{"formula": "calcium cobalt gold phosphide CaCoAuP", "sg": "P4/nmm", "xc": "r2SCAN meta-GGA", "theoretical VBM–CBM gap [eV]": 0.00}
{"formula": "alpha-copper gallium oxide", "measured": "band gap = 2.55 eV (powder, optical absorption)", "xc": "DFT (PBEsol)", "theoretical VBM–CBM gap [eV]": 0.93}
{"formula": "TaW2Ti intermetallic", "sg": "Imm2", "xc": "r²SCAN+SOC", "theoretical VBM–CBM gap [eV]": 0.00}
{"formula": "Cs2Mg25H52", "sg": "I-42m", "xc": "HSE06 hybrid DFT", "theoretical VBM–CBM gap [eV]": 3.61}